When YAG (yttrium aluminium garnet) (Ia-3d, No. 230) is calculated with revPBE, the high-frequency dielectric constant ε_∞ is 3.62. Measurements on Y3Al5O12 (Ia-3d) find an electronic permittivity of 3.5 (garnet).

When O12Sc4Ti3 (R3m, No. 160) is calculated with DFT (r2SCAN), the high-frequency dielectric constant ε_∞ is 4.72, the frequency of the softest optical mode at the Brillouin-zone center is 83 1/cm, the ω_max(Γ) with LO–TO splitting is 888 1/cm and the mean polar phonon frequency is 192 1/cm.

When La3FeO6 (Cmc21) is calculated with r2SCAN+U and HSE06, the high-frequency dielectric constant ε_∞ is 3.95, the ε_ion is 13.3, the index of refraction is 1.99, the linear birefringence is 0.036, the sub-gap reflectivity R is 0.109 and the electronic contribution to the polarizability is 18.8 Å³ per formula unit.

When GeO5SrTi (C2/c, No. 15) is calculated with hybrid DFT (HSE06), the high-frequency dielectric constant ε_∞ is 3.99, the index of refraction is 2.00, the linear birefringence is 0.185, the sub-gap reflectivity R is 0.111 and the electronic contribution to the polarizability is 12.2 Å³ per formula unit.

We ran DFT (r2SCAN) on CaLu2S4 (Pnma) and found that its high-frequency dielectric constant ε_∞ is 5.69, its ε_ion is 8.87, its index of refraction is 2.39, its linear birefringence is 0.119, its sub-gap reflectivity R is 0.168 and its electronic contribution to the polarizability is 23.0 Å³ per formula unit.

We ran hybrid DFT (HSE06) on NiO6PtY2 (P21/c, No. 14) and found that its high-frequency dielectric constant ε_∞ is 5.07, its index of refraction is 2.25, its linear birefringence is 0.069, its sub-gap reflectivity R is 0.148 and its electronic contribution to the polarizability is 15.7 Å³ per formula unit.

When Li3O4U (I4/mmm, No. 139) is calculated with r2SCAN+U and HSE06, the high-frequency dielectric constant ε_∞ is 3.79, the ε_ion is 16.3, the index of refraction is 1.95, the linear birefringence is 0.014, the sub-gap reflectivity R is 0.103 and the electronic contribution to the polarizability is 9.63 Å³ per formula unit.

When La2FeAlO6 (R-3) is calculated with r2SCAN+U and HSE06, the high-frequency dielectric constant ε_∞ is 4.62, the ε_ion is 26.6, the index of refraction is 2.15, the linear birefringence is 0.041, the sub-gap reflectivity R is 0.133 and the electronic contribution to the polarizability is 15.1 Å³ per formula unit.

When caesium auride oxide (P63/mmc, No. 194) is calculated with r2SCAN and r2SCAN+rVV10, the high-frequency dielectric constant ε_∞ is 4.46, the ε_ion is 5.40, the index of refraction is 2.11, the linear birefringence is 0.118, the sub-gap reflectivity R is 0.128 and the electronic contribution to the polarizability is 22.7 Å³ per formula unit.

When MnO8Sr6 (Fm-3m, No. 225) is calculated with hybrid DFT (HSE06), the high-frequency dielectric constant ε_∞ is 3.55, the index of refraction is 1.88, the linear birefringence is 0.000, the sub-gap reflectivity R is 0.094 and the electronic contribution to the polarizability is 27.4 Å³ per formula unit.

We ran hybrid DFT (HSE06) on YInSe2 (R3m) and found that its high-frequency dielectric constant ε_∞ is 8.40, its index of refraction is 2.90, its linear birefringence is 0.263, its sub-gap reflectivity R is 0.237 and its electronic contribution to the polarizability is 19.2 Å³ per formula unit.

We ran r2SCAN and r2SCAN+rVV10 on molybdenum(IV) selenide (P-6m2, No. 187) and found that its high-frequency dielectric constant ε_∞ is 11.2, its ε_ion is 0.26, its index of refraction is 3.35, its linear birefringence is 1.666, its sub-gap reflectivity R is 0.291 and its electronic contribution to the polarizability is 12.5 Å³ per formula unit. Experiment gives MoSe2 (2H, P63/mmc) an electronic permittivity of 17.1 (in the basal plane, infrared reflectivity) and a refractive index of 4.8 (at 630 nm, Kramers-Kronig reflectivity). Experiment gives MoSe2 (layered, uniaxial, P63/mmc) a size of the birefringence of 1.44 (at 1550 nm, optically negative, spectroscopic ellipsometry).

When barium carbonate (R3m, No. 160) is calculated with DFT (r2SCAN), the high-frequency dielectric constant ε_∞ is 2.78, the ε_ion is 5.10, the index of refraction is 1.67, the linear birefringence is 0.186, the sub-gap reflectivity R is 0.063 and the electronic contribution to the polarizability is 6.65 Å³ per formula unit. In experiments on BaCO3 (Pnma), the refractive index is 1.6 (pigment). In experiments on BaCO3 (witherite, Pnma), the size of the birefringence is 0.148 (at 589 nm, gamma minus alpha).

When Mg3(BO3)2 (Pnnm) is calculated with DFT (r2SCAN), the high-frequency dielectric constant ε_∞ is 2.75, the ε_ion is 4.35, the index of refraction is 1.66, the linear birefringence is 0.019, the sub-gap reflectivity R is 0.061 and the electronic contribution to the polarizability is 8.97 Å³ per formula unit. In experiments on it, the refractive index is 1.6537 (orthorhombic, at 589 nm, middle principal value).

When HfS8Zr3 (R-3m, No. 166) is calculated with hybrid DFT (HSE06), the high-frequency dielectric constant ε_∞ is 6.97, the index of refraction is 2.64, the linear birefringence is 0.788, the sub-gap reflectivity R is 0.203 and the electronic contribution to the polarizability is 44.4 Å³ per formula unit.

When SrSnOSe (Pnma) is calculated with r2SCAN and r2SCAN+rVV10, the high-frequency dielectric constant ε_∞ is 6.24, the ε_ion is 7.99, the index of refraction is 2.50, the linear birefringence is 0.383, the sub-gap reflectivity R is 0.183 and the electronic contribution to the polarizability is 14.6 Å³ per formula unit.

When Hf2SSe3 (P-3m1, No. 164) is calculated with r2SCAN and r2SCAN+rVV10, the high-frequency dielectric constant ε_∞ is 9.07, the ε_ion is 21.0, the index of refraction is 3.01, the linear birefringence is 0.921, the sub-gap reflectivity R is 0.251 and the electronic contribution to the polarizability is 25.7 Å³ per formula unit.

We ran hybrid DFT (HSE06) on Cs2Ge3O9Ti (P63/m, No. 176) and found that its high-frequency dielectric constant ε_∞ is 3.29, its index of refraction is 1.81, its linear birefringence is 0.079, its sub-gap reflectivity R is 0.084 and its electronic contribution to the polarizability is 24.3 Å³ per formula unit.

When Ag2Cu(NO3)4 (P-1) is calculated with hybrid DFT (HSE06), the high-frequency dielectric constant ε_∞ is 2.80, the index of refraction is 1.67, the linear birefringence is 0.066, the sub-gap reflectivity R is 0.063 and the electronic contribution to the polarizability is 21.3 Å³ per formula unit.

We ran DFT (r2SCAN) on HgS4Zn3 (Pmn21, No. 31) and found that its high-frequency dielectric constant ε_∞ is 6.01, its ε_ion is 4.38, its index of refraction is 2.45, its linear birefringence is 0.041, its sub-gap reflectivity R is 0.177 and its electronic contribution to the polarizability is 25.1 Å³ per formula unit.

We ran hybrid DFT (HSE06) on La2O6Se (C2/c, No. 15) and found that its high-frequency dielectric constant ε_∞ is 3.63, its index of refraction is 1.91, its linear birefringence is 0.053, its sub-gap reflectivity R is 0.097 and its electronic contribution to the polarizability is 14.4 Å³ per formula unit.

When GaS6Y3 (Cmc21, No. 36) is calculated with hybrid DFT (HSE06), the high-frequency dielectric constant ε_∞ is 5.65, the index of refraction is 2.38, the linear birefringence is 0.059, the sub-gap reflectivity R is 0.166 and the electronic contribution to the polarizability is 33.3 Å³ per formula unit.

We ran r2SCANh on Ca2PSb3Si2 (C2, No. 5) and found that its high-frequency dielectric constant ε_∞ is 10.19, its frequency of the softest optical mode at the Brillouin-zone center is 32 1/cm and its ω_max(Γ) with LO–TO splitting is 486 1/cm.

When cubic CaTiO3 (Pm-3m) is calculated with hybrid DFT (HSE06), the high-frequency dielectric constant ε_∞ is 5.00, the index of refraction is 2.24, the linear birefringence is 0.000, the sub-gap reflectivity R is 0.146 and the electronic contribution to the polarizability is 7.80 Å³ per formula unit. Measurements on CaTiO3 (Pnma) find an electronic permittivity of 6 (square of refractive index). Measurements on CaTiO3 (perovskite, Pnma) find a refractive index of 2.34 (natural mineral) and a size of the birefringence of 0.017 (at 589 nm).

We ran hybrid DFT (HSE06) on LiO8Pa3 (Pm-3m, No. 221) and found that its high-frequency dielectric constant ε_∞ is 4.85, its frequency of the softest optical mode at the Brillouin-zone center is 87 1/cm and its ω_max(Γ) with LO–TO splitting is 698 1/cm.

We ran hybrid DFT (HSE06) on CaIrO6Si (P-31c, No. 163) and found that its high-frequency dielectric constant ε_∞ is 5.33, its index of refraction is 2.31, its linear birefringence is 0.590, its sub-gap reflectivity R is 0.156 and its electronic contribution to the polarizability is 14.9 Å³ per formula unit.

We ran DFT (r2SCAN) on HLiO7SrTa2 (Ama2, No. 40) (remark: has imaginary modes) and found that its high-frequency dielectric constant ε_∞ is 4.04, its index of refraction is 2.01, its linear birefringence is 0.147, its sub-gap reflectivity R is 0.113, its electronic contribution to the polarizability is 17.3 Å³ per formula unit and its frequency of the highest polar LO mode is 3684 1/cm.

When BaO5Sr2Zr (Immm, No. 71) is calculated with hybrid DFT (HSE06), the high-frequency dielectric constant ε_∞ is 3.67, the index of refraction is 1.92, the linear birefringence is 0.023, the sub-gap reflectivity R is 0.099 and the electronic contribution to the polarizability is 16.8 Å³ per formula unit.

When BaLa3Ni2O8 (Amm2, No. 38) is calculated with hybrid DFT (HSE06), the high-frequency dielectric constant ε_∞ is 6.15, the index of refraction is 2.48, the linear birefringence is 0.404, the sub-gap reflectivity R is 0.181 and the electronic contribution to the polarizability is 28.8 Å³ per formula unit.

We ran r2SCAN+U and HSE06 on CoGeO6Te (P-31c, No. 163) and found that its high-frequency dielectric constant ε_∞ is 3.81, its ε_ion is 6.37, its index of refraction is 1.95, its linear birefringence is 0.144, its sub-gap reflectivity R is 0.104 and its electronic contribution to the polarizability is 11.2 Å³ per formula unit.

When AgHoSe2 (P212121, No. 19) is calculated with DFT (r2SCAN), the high-frequency dielectric constant ε_∞ is 7.71, the ε_ion is 9.01, the index of refraction is 2.78, the linear birefringence is 0.121, the sub-gap reflectivity R is 0.221 and the electronic contribution to the polarizability is 16.2 Å³ per formula unit.

We ran r2SCAN and r2SCAN+rVV10 on In2S6Zn3 (P3m1, No. 156) and found that its high-frequency dielectric constant ε_∞ is 7.30, its ε_ion is 5.21, its index of refraction is 2.70, its linear birefringence is 0.114, its sub-gap reflectivity R is 0.211 and its electronic contribution to the polarizability is 37.9 Å³ per formula unit.